First-principles data

- α-GeSe in Pnma: LDA volume 22 Å³/atom; vs expt.: volume = 22.91 Å³/atom (diffraction)
- Sc2Ge2S5 in P-3m1, #164, isolated sheet, number of layers: 1: LDA cleavage energy 0.2 J/m2
- ZrLu2F10 in P2_1, #4: r2SCAN density 5.01 g/cm³, cohesive energy 5.99 eV/atom
- Li2CuSb in F-43m: PBE0 computed smallest direct gap 2.275 eV